AgIn2AsS2 (I-4m2, No. 119)
functional: HSEsol
volume: 25.1 Å³ per atom

ScFe2In (Pmma, No. 51)
functional: r2SCAN meta-GGA
volume: 17.1 Å³ per atom

WFe7C (I-4m2, No. 119)
functional: r2SCAN meta-GGA
volume: 11.4 Å³ per atom

SnGe2SeTe2 (Cm, No. 8), -1.5% uniaxial deformation along [010]
functional: GGA-PBEsol
volume: 26.2 Å³ per atom

Ba2LaTaO6 (R-3, No. 148)
functional: BLYP
volume: 17.1 Å³ per atom

Y2O2IBr (C2/m)
functional: r2SCAN+rVV10
volume: 22.3 Å³ per atom

Zn3STe2 (P3m1)
functional: HSE06 hybrid DFT
volume: 25.9 Å³ per atom

Be3ZnSeTe3 (Pm, No. 6), (100) in-plane biaxial strain of +2%
functional: PET-OMAD-S (machine-learned potential)
volume: 22.9 Å³ per atom

ordered Li0.2K0.4Rb0.4F (C2/m, No. 12)
functional: PET-MAD-S 1.6+D3(BJ) (machine-learned potential)
volume: 17.8 Å³ per atom

K3BiS3 (P213, No. 198)
functional: r2SCAN+rVV10
volume: 29.3 Å³ per atom
experimental value: volume = 30.13 Å³/atom (298 K, diffraction)

LuAgO2 (P63/mmc, No. 194)
functional: GGA-PBEsol
volume: 15.3 Å³ per atom

Ni3PdN (Pm-3m, No. 221)
functional: r2SCAN meta-GGA
volume: 10.7 Å³ per atom